Compound & Symmetry & System & Method & Remark & Result & measured \\
\hline
Ca$_2$Ta$_2$O$_6$F & Fd-3m, #227 & - & r²SCAN & - & μ$_{0M}$ 0.083 T; spin polarization at E$_F$ 83 % & - \\
calcium nickel palladium nitride (Ca$_2$NiPdN) & P4/mmm, #123 & - & r²SCAN & - & 3d-projected local density of states at the Fermi level per eV per calcium atom 0.15; 3d-projected local density of states at the Fermi level per eV per nickel atom 0.83; 4d-projected local density of states at the Fermi level per eV per palladium atom 0.050; 2p-projected local density of states at the Fermi level per eV per nitrogen atom 0.47 & - \\
Sn2Ge2Se3Te & Pm & +4.5% uniaxial strain along [010], other dimensions held & DD-RSH-CAM & - & theoretical bandgap 1.1 eV & - \\
intermetallic PrPdSn & P-62m, #189 & - & r²SCAN & - & volume 23 Å^3/atom & PrPdSn (Pnma): volume = 23.26 Å³/atom (diffraction) \\
D022 TaAl$_3$ & I4/mmm, #139 & - & r²SCAN & - & mean CLTE (1000 K) 9.7 ×10⁻⁶ K⁻¹; mean CLTE (1300 K) 9.8 ×10⁻⁶ K⁻¹ & - \\
Zr5Sn3N & P63/mcm & (21-32) surface & r²SCAN & - & work function 3.6 eV & - \\
C$_{11}$H$_{17}$Br$_2$InN$_4$OS & P-1, #2 & - & r2SCAN+rVV10 & - & m$_e$* (14° from [10−1]) 3.9 m₀; electron effective mass m$_e$* (18° off the b-axis) 5.1 m₀; m$_e$* (21° from [1−11]) 14 m₀ & - \\
LaAu2GaAl & P4/nmm & - & r²SCAN & - & λ$_{dip}$ (reflectance) 600 nm; dip reflectivity R$_{dip}$ 50 % & - \\
intermetallic TiNbMnRu & P4mm, #99 & - & r²SCAN & - & Ru 4d orbital occupancy per atom 7.3; normalized first moment of the occupied Ru 4d projected density of states about E$_F$ -3.16 eV & - \\
ZrIr4Zn2Ga & P4/mmm & - & r²SCAN & metallic, and in good metals electrons carry most of the heat & bulk-to-shear modulus ratio 2.41; longitudinal sound velocity v$_L$ 4.88 km/s; shear-wave speed c$_s$ 2.52 km/s; mean acoustic wave velocity 2.82 km/s; θ$_D$ 344 K; κ$_L$,min 0.92 W/m-K & - \\
Sb2TeS2 & R-3m & holes & r2SCAN + SOC & The undoped crystal's own electrons and holes change the coefficient by 10 μV/K or more up to 10¹⁸ per cm³ at 600 K and up to 10¹⁹ at 900 K, and the second set's often at heavier doping and lower temperature too. Those values, of which some even have their sign reversed, hang on the gap, and on giving electrons and holes the same relaxation time. r2SCAN usually makes a gap too narrow. HSE06 gives these bands a gap of 1.08 eV & 300 K Seebeck coefficient when doped to 1e+18 carriers per cubic centimeter 594 μV/K; 300 K Seebeck coefficient when doped to 1e+19 carriers per cubic centimeter 398 μV/K; 300 K Seebeck coefficient when doped to 1e+20 carriers per cubic centimeter 216 μV/K; 300 K Seebeck coefficient when doped to 1e+21 carriers per cubic centimeter 87 μV/K & - \\
Ba4ZnIr2O10 & Cmc21 & - & HSE06 & - & magnitude of the largest Ir magnetic moment within atomic spheres 0.84 Bohr magnetons; magnitude of the largest O magnetic moment within atomic spheres 0.27 Bohr magnetons & - \\